According to r²SCAN, AlAu4AgSc2 (space group R-3m) has an E_above_hull of 48 meV atom⁻¹, an E_coh of 4.19 eV atom⁻¹, a DOS at E_F of 0.46 per eV per atom, a band-structure Sommerfeld coefficient γ_band of 8.64 mJ/(mol K²), a density of 11.79 g/cm3 and a formation enthalpy with spin-orbit coupling of -0.682 eV atom⁻¹.
According to r²SCAN, CuSbSn (space group F-43m) has a frequency of the lowest Γ-point optical mode (negative values denote imaginary frequencies) of 73.93 cm-1, an isobaric heat capacity at room temperature of 76.68 J/(mol K) and an entropy at 298.15 K of 143.67 J/(mol K).
At the r²SCAN level, RhFe2Ta (space group P4/mmm) shows an E_above_hull of 107 meV atom⁻¹, an E_coh of 5.84 eV atom⁻¹, a DOS at E_F of 0.58 per eV per atom, a band-structure Sommerfeld coefficient γ_band of 5.44 mJ/(mol K²), a density of 12.09 g/cm3 and a formation enthalpy with spin-orbit coupling of -0.166 eV atom⁻¹.
At the PBEsol+DMFT level, Sc2TiGaC (space group P4/mmm) shows a Sommerfeld constant of 6.540 mJ/(mol K²).
At the r²SCAN level, IrPd2Zn5 (space group I4/mmm) shows an E_above_hull of 42 meV atom⁻¹, an E_coh of 3.23 eV atom⁻¹, a DOS at E_F of 0.25 per eV per atom, a band-structure Sommerfeld coefficient γ_band of 4.64 mJ/(mol K²), a density of 11 g/cm3 and a formation enthalpy with spin-orbit coupling of -0.387 eV atom⁻¹.
At the r²SCAN level, AlAg3Sr2 (space group Cm) shows an E_above_hull of 25 meV atom⁻¹, an E_coh of 2.90 eV atom⁻¹, a DOS at E_F of 0.61 per eV per atom, a band-structure Sommerfeld coefficient γ_band of 8.58 mJ/(mol K²) and a density of 5.74 g/cm3.
At the r2SCAN+rVV10 level, Ni2Sr2Ge (space group R-3m) shows an E_above_hull of 90 meV atom⁻¹, an E_coh of 3.86 eV atom⁻¹, a DOS at E_F of 0.66 per eV per atom, a band-structure Sommerfeld coefficient γ_band of 7.75 mJ/(mol K²) and a density of 4.64 g/cm3.
According to PBEsol+DMFT, the (100) surface plane of Ni8PtCo4 (space group C2/m) (3.9 Å thick) has a Sommerfeld constant of 491.1 mJ/(mol K²).
At the r2SCAN, harmonic level, Ti2ScB2N2 (space group R-3m) shows a r2SCAN first phonon gap ω_top/ω_bottom (no gap = 1) of 1.01, a zero-point energy (ZPE) calculated with r2SCAN of 86.9 meV atom⁻¹ and a r2SCAN vibrational entropy at 298 K of 83.3 J/(mol K).
According to r2SCAN+rVV10, BiZnSr2P (space group Cmc2_1) has an E_above_hull of 35 meV atom⁻¹, an E_coh of 3.29 eV atom⁻¹, a DOS at E_F of 0.006 per eV per atom, a band-structure Sommerfeld coefficient γ_band of 0.070 mJ/(mol K²), a density of 5.56 g/cm3 and a formation enthalpy with spin-orbit coupling of -0.951 eV atom⁻¹.
At the r²SCAN level, Ga3Zn5Ba2 (space group P-4m2) shows an E_above_hull of 59 meV atom⁻¹, an E_coh of 2.32 eV atom⁻¹, a DOS at E_F of 0.54 per eV per atom, a band-structure Sommerfeld coefficient γ_band of 12.6 mJ/(mol K²) and a density of 6.15 g/cm3.
According to r²SCAN, Os3Eu2B5 (space group C2) has an E_above_hull of 0.0 meV atom⁻¹, an E_coh of 6.44 eV atom⁻¹, a DOS at E_F of 0.57 per eV per atom, a band-structure Sommerfeld coefficient γ_band of 13.5 mJ/(mol K²), a density of 10.81 g/cm3 and a formation enthalpy with spin-orbit coupling of -0.466 eV atom⁻¹.
According to r²SCAN, Ni8Sn2Sb (space group Immm) has an E_above_hull of 55 meV atom⁻¹, an E_coh of 4.30 eV atom⁻¹, a DOS at E_F of 0.61 per eV per atom, a band-structure Sommerfeld coefficient γ_band of 15.9 mJ/(mol K²), a density of 9.35 g/cm3 and a formation enthalpy with spin-orbit coupling of -0.087 eV atom⁻¹.
According to r2SCAN+rVV10, Sr2Ge2Sb (space group P4/mbm) has an E_above_hull of 127 meV atom⁻¹, an E_coh of 3.67 eV atom⁻¹, a DOS at E_F of 0.25 per eV per atom, a band-structure Sommerfeld coefficient γ_band of 2.95 mJ/(mol K²), a density of 5.32 g/cm3 and a formation enthalpy with spin-orbit coupling of -0.706 eV atom⁻¹.
According to GGA-PBEsol, Lu2Si2O7 (space group C2/m) has an α_V/3 (300 K) of 1.332 ppm/K, a mode-averaged Grüneisen parameter at room temperature of 0.263, an isobaric heat capacity at room temperature of 190.6 J/(mol K) and an entropy at 298.15 K of 197.9 J/(mol K). Experiment gives it a linear thermal expansion coefficient of 5.4 10⁻⁶/K (polycrystal, 295 to 1523 K, dilatometry up to 1250 °C).
At the PBEsol+DMFT level, PtNi3 (space group P6_3/mmc) shows a Sommerfeld constant of 46.36 mJ/(mol K²).